We ran r²SCAN+rVV10 shifted to the HSE06 gap on Cs2HfAt6 in Fm-3m and found that its α_dir(589 nm) is 0.00 per μm and its ideal PCE at 0.5 μm absorber thickness (direct transitions only) is 8.8 %.

We ran r²SCAN+rVV10 and r²SCAN on As2Te3O11 in P-1 and found that its centre of the most intense infrared absorption band is 748 cm^-1, its IR intensity of the most intense mode is 2674 km/mol, its combined IR intensity of all vibrational modes is 15158 km/mol and its ωLO,max is 893 cm^-1.

We ran r²SCAN+rVV10 on Cs3Sn2I5Cl2 in I4/mmm and found that its E_hull is 64 meV atom⁻¹, its cohesive energy is 2.91 eV per atom, its density is 3.98 g/cc and its E_form (SOC) is -1.302 eV per atom.

When BaRhAsO6 in P312 (on the lattice of BaRhSbO6) is calculated with r²SCAN, the lowest Γ-point phonon frequency excluding acoustic modes (imaginary reported as negative) is 77.08 cm^-1.

When Hf4Ta2Al3C3 (hafnium tantalum aluminum carbide) in C2/c is calculated with r²SCAN, the enthalpy of formation is -0.74 eV per atom.

When GaInAs2 (gallium indium arsenide) in R-3m is calculated with PET-MAD-S 1.6 (machine-learned potential), the enthalpy of formation is -0.07 eV per atom.

We ran HSE on GaAl2P3 (gallium aluminum phosphide) in Imm2 (uniaxially strained by +1% along [100]) and found that its calculated VBM–CBM gap is 2.24 eV.

We ran r²SCAN on La2Pd6Cu intermetallic in C2/m and found that its electronic DOS at the Fermi energy is 0.28 per eV per atom.

We ran HSE06 + SOC on holes in PbBi4Te7 (lead bismuth telluride) in P-3m1 and found that its Seebeck coefficient (1e+18 cm⁻³ doping, 300 K) is 122 uV/K, its Seebeck coefficient (1e+19 cm⁻³ doping, 300 K) is 268 uV/K and its Seebeck coefficient (1e+20 cm⁻³ doping, 300 K) is 110 uV/K.

We ran r²SCAN+rVV10 on InBr2Cl in Cm and found that its hole effective mass along a is 1.3 m_0, its m*h,b is 3.3 m_0 and its out-of-plane hole effective mass (⊥ ab) is 20 m_0.

When Ni(NO3)2 (nickel nitrate) in Pa-3 is calculated with r²SCAN+U, the average atomic basin volume of nickel from Bader analysis is 9.4 Å^3, the average atomic basin volume of nitrogen from Bader analysis is 5.6 Å^3 and the average atomic basin volume of oxygen from Bader analysis is 12.9 Å^3.

When Ca2RhIr4B4 (calcium rhodium iridium boride) in Fmmm is calculated with r²SCAN, the CIELAB lightness is 75, the color coordinate a* is -2, the b* is 4 and the chroma (C*ab) is 4.

We ran r²SCAN on Ni5PtZn2 intermetallic in Cmmm and found that its bulk modulus is 197 GPa.

We ran r²SCAN shifted to the HSE06 gap on Na2InCrS4 in P2/m and found that its calculated absorption onset relative to the band gap is 0.40 eV, its direct absorption onset at α = 10 μm⁻¹ is 3.16 eV, its α_dir(589 nm) is 0.00 per μm and its ideal PCE at 0.5 μm absorber thickness (direct transitions only) is 5.3 %.

We ran r²SCAN on Li3Pr2(BO3)3 in P2_1/c (remark: 4f levels left out) and found that its hydrostatic pressure coefficient of the energy gap is 24.5 meV/GPa, its calculated dE_g/d ln V is -2.56 eV, its calculated hydrostatic deformation potential of the lowest direct gap (dE/d ln V) is -2.45 eV and its hydrostatic bulk modulus is 104 GPa.

When a (010) film of Ba3In2Bi4 intermetallic (thickness: approx. 7 Å, indexing: ordered cell) is calculated with HSE (remark: doubtful: this k-mesh is coarse for a metal), the ionisation energy is 3.48 eV.

We ran GGA-PBEsol on Rh3Co13 intermetallic in Cmm2 (-2% (010) biaxial strain) and found that its net magnetic moment μ is 1.37 μB per atom.

When Rb2PuBr4Cl2 in C2/m is calculated with r²SCAN+U, the largest magnetic moment from the spin density integrated over an atomic sphere is 3.91 μB.

We ran r²SCAN shifted to the HSE06 gap on PrTaO4 (praseodymium orthotantalate) in P2_1/c and found that its index of refraction at 38° to the a-axis for a wavelength of 589 nm is 2.11, its n (λ = 589 nm, E at 48° to c) is 2.14 and its RI at 589 nm (along b) is 2.15.

When CaCuGa6 intermetallic in P4/mmm is calculated with r²SCAN, the shear modulus is 26.9 GPa, the modulus of elasticity is 71.8 GPa, the Poisson's ratio (μ) is 0.33, the density is 5.93 g/cc, the hydrostatic bulk modulus is 71.1 GPa and the universal anisotropy index A^U is 0.21.

We ran r²SCAN+rVV10 on Ba2In3Bi5 intermetallic in Ibam and found that its maximum ρλ over the transport axes is 295 ×10⁻¹⁶ Ω m².

When Fr2MoAgI6 (francium molybdenum silver iodide) in Fm-3m is calculated with mBJ, the net magnetic moment μ is 0.30 μB per atom.

When GaAl3N2P2 in P3m1 is calculated with r²SCAN, the lowest Γ-point phonon frequency excluding acoustic modes (imaginary reported as negative) is 84.96 cm^-1.

We ran r²SCAN on LaCu2Al2 intermetallic in I4/mmm and found that its Im ε_inter at ħω = 0.5 eV is 61, its Im ε_inter at ħω = 0.75 eV is 43, its Im ε_inter at ħω = 1 eV is 25, its Im ε_inter at ħω = 1.25 eV is 17, its Im ε_inter at ħω = 1.5 eV is 14 and its Im ε_inter at ħω = 2 eV is 8.3.

We ran r²SCAN with HSE06 band edges on ZnO (10-10) with a PtTe overlayer (remark: this method failed its lab check) and found that its Ec − EF at the interface is 0.66 eV and its EF − Ev at the interface is 1.84 eV.

We ran r²SCAN on Ba6AuZn5 intermetallic in Cmmm and found that its visible light transmission (VLT) through a 10 nm film is 36 %, its bandwidth of hyperbolic dispersion is 0.00 eV and its mean imaginary part of the interband dielectric function from 800 to 2500 nm is 20.

We ran r²SCAN with HSE06 band edges on a substitutional Li impurity at the Mg site (LiMg) in Mg2SiO4 (magnesium orthosilicate) in P-3m1 (3f position, fractional coordinates 0.5, 0, 0.5) (remark: further charges may be stable) and found that its acceptor level (0/-1) above Ev is 1.88 eV and its acceptor level (0/-1) below Ec is 4.79 eV.

When NpFe2 intermetallic in Fd-3m is calculated with PET-OMat-S (machine-learned potential), the mean atomic volume is 13.6 Å3/atom. When it is measured, the volume is 15.19 Å³/atom (diffraction).

We ran MACE-MPA-0 (machine-learned potential) on Ir2PtNi intermetallic in Pmm2 and found that its modulus of rigidity (Hill average) is 122.9 GPa, its Hill Young's modulus EH is 324.3 GPa, its energy relative to the I-4m2 phase is -23.41 meV atom⁻¹, its Poisson's ratio νH in the Hill approximation is 0.320, its longitudinal wave velocity of the polycrystalline aggregate is 4.950 km s⁻¹ and its transverse sound velocity vt of the polycrystalline aggregate is 2.548 km s⁻¹.

We ran HSE on ZnMnF4 (zinc manganese fluoride) in Pnc2 and found that its calculated direct band gap is 4.61 eV.

We ran HSE on Mg migration by the vacancy mechanism in InP in F-43m (zinc-blende, on In's site, paired with a vacancy of In, charge -4) (remark: The guest and the vacancy have formal charges of one sign, so they may repel, and be kept together only by the definition; In r2SCAN a form with the empty site further from the guest, or the host further rearranged, lies up to 0.2 eV below the lowest compact form) and found that its energy barrier for three-dimensional migration is 1.70 eV and its energy at the top of the highest solute-atom jump is 1.25 eV.

When CaSc2Se3 in P-3m1 is calculated with r²SCAN, for the best-conducting or the mean polarisation, the ħω_p of the lowest plasmon (most conductive polarisation or polarisation average) is 2.05 eV.